Calculated properties

HSE06 predicts that Ba2Zn7F18 (P-1) has a theoretical lowest direct bandgap of 6.78 eV and a theoretical E_gap with SO coupling of 6.73 eV. HSE06 predicts that Zn₂(BO₃)(OH)·H₂O (P1) has a theoretical lowest direct bandgap of 5.55 eV and a theoretical E_gap with SO coupling of 5.19 eV. HSE06 gives Cr₃Cs₃NdO₁₂ (C2/c) (remark: 4f levels left out) a theoretical lowest direct bandgap of 4.03 eV. In the lab, CdSiO3 (P21/c) shows a band gap of 5.1 eV (powder, 10 K, synchrotron UV-VUV luminescence excitation edge). HSE06 gives CdSiO3 (P21/c) a theoretical lowest direct bandgap of 4.49 eV and a theoretical E_gap with SO coupling of 4.44 eV. HSE06 gives B₂EuO₆Zr (R3̄) a theoretical lowest direct bandgap of 2.66 eV. HSE06 predicts that C₁₄H₈CuN₆O₂ (P1̄) has a theoretical lowest direct bandgap of 2.58 eV. HSE06 gives BaNOSc (P4/nmm) a theoretical lowest direct bandgap of 2.02 eV and a theoretical E_gap with SO coupling of 1.77 eV. HSE06 gives Cl₆CuRe (C2/m) a theoretical lowest direct bandgap of 1.50 eV. GW (G0W0 from r2SCAN) gives B₄CaO₇ (Pmn2₁) a theoretical lowest direct bandgap of 11.04 eV, a spectral weight of the quasiparticle peak at the VBM of 0.82 and a quasiparticle renormalization factor Z at the CBM of 0.86. r2SCAN+U gives CoO₅PoSr (C2/c) a theoretical lowest direct bandgap of 0.33 eV and a theoretical E_gap with SO coupling of 0.30 eV. HSE06 gives Mg2Al2Te2S3 (P-3m1) a theoretical lowest direct bandgap of 3.70 eV. HSE06 gives Pb₃SnTe₄ (P4/mmm) a theoretical lowest direct bandgap of 0.65 eV and a theoretical E_gap with SO coupling of 0.00 eV. HSE06 gives KGaUCl6 (P-31c) a theoretical lowest direct bandgap of 3.03 eV. HSE06 gives C16H16BFeP (P-1) a theoretical lowest direct bandgap of 4.38 eV and a theoretical E_gap with SO coupling of 4.34 eV. r2SCANh predicts that Al₂Ir₂Nb₃PtSb (I4̄m2) has a theoretical lowest direct bandgap of 0.41 eV, a volumetric mass density of 10.22 g/cc and an energy above the convex hull of competing phases of 13 meV per atom. HSE06 gives Cs₂I₄Se (I4/mmm) a theoretical lowest direct bandgap of 2.47 eV, a theoretical E_gap with SO coupling of 2.35 eV and a theoretical direct gap E_g,dir with spin-orbit coupling included of 2.39 eV. HSE06 predicts that Cu2ZnSiTe2S2 (C2) has a theoretical lowest direct bandgap of 1.62 eV and a theoretical E_gap with SO coupling of 1.53 eV. HSE06 predicts that CdCs₂F₆Yb (Fm3̄m) has a theoretical lowest direct bandgap of 0.76 eV. HSE06 gives Ba₂MoO₅ (P1) a theoretical lowest direct bandgap of 3.73 eV and a theoretical E_gap with SO coupling of 3.58 eV. HSE06 predicts that LiO₉P₃Sr (P1̄) has a theoretical lowest direct bandgap of 7.66 eV and a theoretical E_gap with SO coupling of 7.64 eV. HSE06 predicts that Fr4I3Cl (Cmmm) has a theoretical lowest direct bandgap of 4.50 eV, a theoretical E_gap with SO coupling of 4.19 eV and a theoretical direct gap E_g,dir with spin-orbit coupling included of 4.19 eV. HSE06 gives ponomarevite (Cl₁₀Cu₄K₄O) a theoretical lowest direct bandgap of 3.04 eV. HSE06 gives zinc-blende BeS (F-43m) a theoretical lowest direct bandgap of 6.80 eV. HSE06 gives BiIn₂LiO₆ (R3) a theoretical lowest direct bandgap of 2.47 eV, a theoretical E_gap with SO coupling of 2.46 eV and a theoretical direct gap E_g,dir with spin-orbit coupling included of 2.49 eV.